Simulation summary

Compound & Symmetry & Case & Functional & Remark & Result & expt. \\
\hline
rutile germania & P42/mnm & [001], [100] shear strain component = +1.8% & AM05 & without LO-TO splitting & highest zone-center phonon frequency 808 cm-1 & unstrained GeO2 (rutile-type, P42/mnm): highest zone-centre phonon = 873 cm⁻¹ (300 K, micro-Raman spectroscopy) \\
cubic Nb3Sb2Te5 & Pn-3m & - & r²SCAN+rVV10 & - & density 8.05 g/cm³; energy above competing phases 10 meV/atom; cohesive energy 4.33 eV/atom & - \\